First-principles data

We ran DFT (r2SCAN) on Al<sub>3</sub>Ge<sub>2</sub>NiY<sub>3</sub> (P-62m, #189) and found that its electronic density of states at the Fermi level N(E<sub>F</sub>) is 0.46 per eV per atom.
When Tl3BiSe4 (I4/mmm) is calculated with r2SCAN+SOC, the density of states N(E) averaged over approximately E<sub>F</sub> ± 0.2 eV is 0.393 states/eV per atom.
We ran HSE06 + SOC on Al0.75Ga0.25As/AlAs on AlAs(001) and found that its conduction-band offset (AlAs minus Al<sub>0.75</sub>Ga<sub>0.25</sub>As) is -0.133 eV, its valence-band offset (Al<sub>0.75</sub>Ga<sub>0.25</sub>As minus AlAs) is 0.155 eV, its calculated band gap of Al<sub>0.75</sub>Ga<sub>0.25</sub>As is 1.971 eV and its calculated band gap of AlAs is 1.992 eV.
When Au<sub>3</sub>Sc<sub>4</sub>Zn (R-3m, #166) is calculated with DFT (r2SCAN), the bulk modulus K is 106 GPa.
When ClCuSeTe (P2<sub>1</sub>/c, #14) is calculated with r2SCAN+rVV10, the vibrational contribution to the free energy at 50 K is 24 meV/atom, the vibrational contribution to the free energy at 100 K is 18 meV/atom, the vibrational contribution to the free energy at 200 K is -7 meV/atom, the vibrational contribution to the free energy at 298 K is -43 meV/atom, the vibrational contribution to the free energy at 600 K is -197 meV/atom and the vibrational contribution to the free energy at 1000 K is -462 meV/atom.
As measured, PbS2Sn (teallite, GeS type, Pnma) has a density of 6.501 g/cm³ (298 K, X-ray diffraction). When PbS<sub>2</sub>Sn (Amm2, #38) is calculated with r2SCAN+rVV10, the lattice parameter along the a axis is 4.146 angstrom, the cell parameter along the b axis is 4.102 angstrom, the unit-cell parameter c is 11.64 angstrom, the ρ<sub>calc</sub> is 6.543 g/cm³ and the ⟨d<sub>NN</sub>⟩ is 2.635 angstrom.
When Ba3Mn2WO9 (P-3m1) is calculated with DFT (r2SCAN), the net spin moment is 0.53 Bohr magnetons per atom.
We ran r2SCAN+rVV10 on a TiGa<sub>3</sub>(001)/TiSi(110) junction and found that its ideal work of separation (W<sub>sep</sub>) is 2.60 J/m², its shortest nearest-neighbor distance across the interface is 2.42 angstrom and its Φ(TiGa<sub>3</sub>) − Φ(TiSi) is 0.26 eV.
When Au<sub>3</sub>MoTi<sub>4</sub> (P4/mmm, #123) is calculated with DFT (r2SCAN), the heat of formation is -0.37 eV per atom.
When Ba<sub>3</sub>BeCl<sub>18</sub>Zr<sub>6</sub> (R-3c, #167) is calculated with r2SCAN+rVV10, the mean Ba Bader volume is 27.8 Å³, the mean Be Bader volume is 13.3 Å³, the mean Zr Bader volume is 14.4 Å³ and the mean Cl Bader volume is 29.1 Å³.
We ran WC on Cu2ZrTe3 (Imm2) (at 2 GPa) and found that its volume per atom is 27.6 Å^3/atom.
When the (0 1 0) surface plane of KP<sub>2</sub>PdRb (Cmc2<sub>1</sub>, #36) is calculated with r2SCAN+rVV10, the work function Φ is 1.51 eV.
We ran DFT (r2SCAN) on Cd<sub>3</sub>Ni<sub>2</sub>Ti (Fd-3m, #227) and found that its modulus of elasticity in shear is 46 GPa and its elastic modulus is 122 GPa.
We ran hybrid DFT (HSE06) on Cd on Te's site in CdTe (P6422) (remark: further charges may be stable; From another starting structure this defect rearranged the whole cell, so a lower form exists, its energies are upper limits, and its levels may be wrong) and found that its transition level (2+/0) above E<sub>v</sub> is 0.79 eV and its transition level (2+/0) below E<sub>c</sub> is 0.13 eV.
We ran r2SCAN with HSE06 band edges on an O monovacancy in sinoite (disilicon dinitride oxide) (in the growth limit that most favours this defect) (remark: further charges may be stable) and found that its defect formation energy E^f for a mid-gap Fermi level is 1.29 eV.
When C<sub>12</sub>H<sub>8</sub>O<sub>2</sub>S (C2/c, #15) (at 1.5 GPa) is calculated with r2SCAN+D3(BJ), the harmonic mean of the directional hole effective masses is 2.362 m_0.
We ran r2SCAN+U on AsMnO<sub>8</sub>Y<sub>2</sub> (I-4m2, #119) (temperature: 600 K) and found that its phonon frequency at which cumulative κ<sub>lat</sub> reaches 50% of the total is 76 cm-1 and its phonon frequency at which cumulative κ<sub>lat</sub> reaches 90% of the total is 199 cm-1.
When LiSc3Sb4 (Pm-3m) is calculated with DFT (r2SCAN), the net spin moment is 0.00 Bohr magnetons per atom.
When Ca<sub>3</sub>Ge<sub>6</sub>Mg (Pm, #6) is calculated with vdW-DF-cx (remark: doubtful: it includes the strain energy of another functional's geometry), the heat of formation is -0.27 eV per atom.
When AlOSe<sub>2</sub>Y (P4/nmm, #129) is calculated with TASK, the calculated smallest direct gap is 2.401 eV.
When AsIn<sub>2</sub>P (Pm, #6) is calculated with DFT (r2SCAN), the harmonic mean of the directional hole effective masses is 0.100 m_0.
When magnesium arsenide (P4<sub>2</sub>/nmc, #137) is calculated with DFT (r2SCAN), the average net Bader charge per Mg atom is 1.60 e and the average net Bader charge per As atom is -2.41 e.
We ran DFT (r2SCAN) on Ca<sub>5</sub>In<sub>6</sub>Sc (Immm, #71) and found that its interband ε<sub>2</sub> at 0.5 eV is 82, its interband ε<sub>2</sub> at 0.75 eV is 38, its interband ε<sub>2</sub> at 1 eV is 22, its interband ε<sub>2</sub> at 1.25 eV is 19, its interband ε<sub>2</sub> at 1.5 eV is 22 and its interband ε<sub>2</sub> at 2 eV is 18.
When V2O5 (P4/n) is calculated with r2SCAN+U, the net spin moment is 0.00 Bohr magnetons per atom.
We ran DFT (r2SCAN) on Ba<sub>2</sub>Ca<sub>2</sub>Zn (I4/mmm, #139) and found that its ρλ product along the least favorable axis is 56.9 ×10⁻¹⁶ Ω m² and its current spin polarization is -13 %.
We ran r2SCAN with HSE06 band edges on a Li atom occupying a Sr lattice site in B<sub>6</sub>O<sub>18</sub>Sr<sub>7</sub>Zr (R-3, #148) (18f site at (0.04, 0.46, 0.32)) (remark: further charges may be stable) and found that its spectral width of the emission at T = 300 K (e⁻ capture, initial q = 0) is 0.83 eV.
When B<sub>2</sub>CaNi<sub>3</sub> (P6/mmm, #191) is calculated with DFT (r2SCAN), the minimum nickel–boron bond distance d<sub>min</sub> is 2.09 angstrom and the minimum calcium–boron bond distance d<sub>min</sub> is 2.89 angstrom.
When In<sub>11</sub>Sr<sub>28</sub> (Imm2, #44) is calculated with DFT (r2SCAN), the current spin polarization is 97 %.
When AcLiPbS<sub>3</sub> (P2<sub>1</sub>/m, #11) is calculated with r2SCAN+rVV10, the convex hull distance ΔE<sub>hull</sub> is 56 meV/atom, the cohesive energy is 4.58 eV per atom, the ρ<sub>calc</sub> is 5.82 g/cm³ and the formation energy per atom including spin-orbit coupling is -1.570 eV per atom.
We ran derived from PBEsol and from the RPA on formation and cohesion (on r2SCAN's orbitals) on CFe<sub>3</sub>Ti<sub>5</sub> (P4/mmm, #123) and found that its absolute difference between the RPA and DFT formation energies is 0.06 eV per atom.
We ran Boltzmann equation in r2SCAN+U on Li2NiO2F (C2/m) and found that its off-diagonal share of the phonon thermal conductivity at 300 K in an r2SCAN+U BTE calculation is 8.78 % and its mean phonon Γ/ω at 300 K (r2SCAN+U BTE) is 3.51 %.
In the lab, NiAl (Pm-3m) shows a shear modulus of 71.5 GPa (B2, 298 K), a Young's modulus of 184 GPa (single crystal, aggregate average of measured single-crystal constants), a Poisson's ratio of 0.31 (CsCl type (B2)), a C11 of 211.5 GPa (single crystal) and a C12 of 137 GPa. When B2 nickel monoaluminide is calculated with rVV10, the polycrystalline shear modulus G is 72.0 GPa, the isotropic modulus of elasticity E is 188 GPa, the aggregate Poisson's ratio is 0.306, the elastic constant C<sub>11</sub> is 208 GPa, the elastic constant C<sub>12</sub> is 138 GPa and the elastic constant C<sub>13</sub> is 138 GPa.